Simulation summary

1. CuBC4N4 in P-43m, no. 215, (110) biaxial strain, ε = +1%: TM volume 16 Å³ per atom
2. LaTe3 in Cmcm, no. 63: RPBE (remark: it relaxed far from the starting structure) volume 39 Å³ per atom
3. Pb8MnZr7O24 in Pm-3m, no. 221: r2SCANh volume 14 Å³ per atom
4. AgCuF3 in Pnma, no. 62: r2SCAN+rVV10 volume 12 Å³ per atom
5. γ-InSe, (0001) biaxial strain, ε = +2.4%: LDA volume 29 Å³ per atom
6. Sc4RhCu2Sn in R-3m: PET-OMat-S (machine-learned potential) volume 19 Å³ per atom
7. Pb3CdSn2Te6 in Amm2, no. 38: HSE06 volume 33 Å³ per atom
8. SrPb3V2O8 in Amm2, no. 38: PBEsol volume 13 Å³ per atom
9. rhombohedral BS: rev-vdW-DF2 volume 14 Å³ per atom
10. LiCo2P2 in I4/mmm: SevenNet-l3i5 (machine-learned potential) volume 12 Å³ per atom
11. KCd2InTe2Se2 in Fmm2: r2SCANh volume 34 Å³ per atom
12. MnFe3In3GaO12 in C2/c: r2SCAN+U volume 11 Å³ per atom
13. NaBaHgSb in F-43m, no. 216: r2SCAN volume 33 Å³ per atom
14. C4H8F4O2Te in C2/c, no. 15: r2SCAN+rVV10 volume 9 Å³ per atom [observed: volume = 9.97 Å³/atom (100 K, diffraction)]
15. NbRuCoAl in Pmmm: LDA volume 13 Å³ per atom
16. double perovskite Sr2ZnTeO6 in I4/m, no. 87: r2SCAN+U volume 13 Å³ per atom
17. Al2CO in I-42d, no. 122: PBEsol volume 11 Å³ per atom
18. Rb2InI3 in C2/m, no. 12: r2SCAN+rVV10 volume 46 Å³ per atom
19. Sr2MnHfO6 in I4/m, no. 87: r2SCAN+U volume 12 Å³ per atom
20. La10MgTi7O30 in P3: r2SCAN volume 12 Å³ per atom
21. Li2SiOS2 in Cmc21: r2SCAN volume 17 Å³ per atom
22. La2Co2Si2C in C2/m, no. 12: r2SCAN volume 18 Å³ per atom
23. LiFe7Co16Sn7P in F-43m: r2SCAN volume 13 Å³ per atom
24. δ-GaSe, uniaxially strained by +2.4% along [1-100]: rev-vdW-DF2 volume 25 Å³ per atom [observed: unstrained GaSe (P63mc): volume = 24.41 Å³/atom (diffraction)]